First-principles data

AuSbTe (C2/c) was studied in r2SCAN+rVV10, where its energy offset between the first and second valence bands equals 0.07 eV.
Within r2SCAN+rVV10, palladium sulfite (P21/m) (evaluated at temperature T = 300 K) is found to have a phonon frequency at which cumulative κ_lat reaches 50% of the total of 56 cm⁻¹.
Within r²SCAN, Sc2AgGa3 (P3m1) is found to have a bulk modulus B_0 of 89 GPa.
Ni3Sn (P63/mmc) was studied in LDA, where its DOS within ~0.2 eV of E_F equals 0.565 states/eV per atom.
The H_i defect in chalcopyrite GaAlP2 was studied in HSE06, where its (1+/1−) transition level above the valence band equals 1.24 eV and its (1+/1−) transition level below the conduction band equals 1.04 eV.
La8Sb4AsTe3 (R-3m) was studied in r2SCAN+rVV10, where its La 5d contribution to N(E_F) in states per eV per La atom equals 0.59, its La 4f contribution to N(E_F) in states per eV per La atom equals 0.097, its Sb 5s contribution to N(E_F) in states per eV per Sb atom equals 0.002, its Sb 5p contribution to N(E_F) in states per eV per Sb atom equals 0.085, its As 4s contribution to N(E_F) in states per eV per As atom equals 0.002 and its As 4p contribution to N(E_F) in states per eV per As atom equals 0.074.
Within GGA-PBEsol, Pt3Pd3Ag3AlIn2 (Cmm2) is found to have a crystal density of 12.93 g/cm³, a mean NN distance of 2.693 Å, an a of 4.199 Å, a lattice constant b of 12.57 Å, a c lattice constant of 7.225 Å and an average Al-site bond length (12 nearest neighbors) of 2.773 Å.
Experiment gives AgAlSe2 (I-42d) a band gap of 2.55 eV. Within HSE06, silver aluminum diselenide (P212121) is found to have a theoretical smallest valence-to-conduction band separation at the same k-point of 2.58 eV.
Within r²SCAN, Mg3Ag2Ga4 (C2/m) is found to have a CIELAB lightness L* of 86, a CIE a* of -1, a color parameter b* of -3 and a chroma C* of 3.
Within r²SCAN, the V_Au^{0} defect in TiAu2Ga (P4/mmm) (supercell size: 32 atoms, reference: pure elements) (remark: doubtful: it includes the strain energy of another functional's geometry) is found to have a formation energy of 0.66 eV.
CrRhBr6 (C2) was studied in r2SCAN+U+rVV10, where its Curie temperature T_C equals 6.0 K, its magnetic transition temperature (MFA) equals 8.5 K, its Weiss constant θ equals 8.5 K, its bandwidth of spin-wave excitations equals 2.5 meV, its spin-wave stiffness equals 7.6 meV Å² and its micromagnetic exchange stiffness equals 0.04 pJ/m.
The V_Mg defect in MgZnSe2 (Pna21) was studied in HSE06, where its (1−/2−) double acceptor level above the valence band equals 1.21 eV and its (1−/2−) double acceptor level below the conduction band equals 1.92 eV.
Within LDA, MnMoAs2 (Pmn21) (parallel magnetic moments) is found to have a largest on-site spin moment of 2.328 μ_B.
Within PET-OMat-S (machine-learned potential), Au2ZnSiTe4 (I-4) is found to have a ΔE_f of -0.14 eV per atom.
CaMgTl2Cl6 (R-3) was studied in N12, where its theoretical energy band gap equals 4.49 eV.
Within HSE06, CaLaAgGa (F-43m) (at the lattice parameters of CaLaCuGa) is found to have a DOS within ~0.2 eV of E_F of 0.514 states/eV per atom and a ⟨v_F⟩ of 5.216 10⁵ m/s.
HfZr2RhAu2Al3 (Amm2) was studied in r²SCAN, where its shortest Au–Al bond length equals 2.61 Å, its shortest Rh–Al bond length equals 2.61 Å, its shortest Hf–Rh bond length equals 2.72 Å and its shortest Zr–Rh bond length equals 2.77 Å.
Within r2SCAN+rVV10, HgGeSe (P3m1) is found to have a linear pressure coefficient of E_g of -635 meV/GPa, a theoretical ∂E_g/∂(ln V) of 11.6 eV, a theoretical change in the smallest direct energy gap per unit volumetric strain of 5.32 eV and a bulk modulus of elasticity of 18.2 GPa.
Li3TaS3Te (R3m) was studied in r²SCAN, where its ε(0) equals 4.2.
ZrTi2O (Cmmm) was studied in BLYP, where its DOS within ~0.4 eV of E_F equals 0.687 states/eV per atom.
Within phonons alone in r2SCAN, at 300 K, Sc2InS (R-3m) is found to have a r2SCAN electron mean free path at 300 K, including any spin-orbit correction of 6.4 nm and an electron-phonon resistivity ρ_e-ph at T = 300 K of 28.35 uOhm cm.
As measured, unstrained PdSi (Pnma) has a volume of 14.65 Å³/atom (diffraction). Within r2SCAN+SOC, orthorhombic palladium monosilicide ((001) in-plane biaxial strain of -1%) is found to have a volume of 14.6 Å^3/atom.
Within r²SCAN, Ca3Pd2Pt7 (R-3m) is found to have a Re(ε) at 633 nm of -11 and an Im(ε) at 633 nm of 24.
Y6BiP2Se3 (C2/m) was studied in r2SCAN+rVV10, where its Bader partial charge averaged over Y sites equals 1.75 e, its Bader partial charge averaged over Bi sites equals -1.69 e, its Bader partial charge averaged over P sites equals -2.10 e and its Bader partial charge averaged over Se sites equals -1.54 e.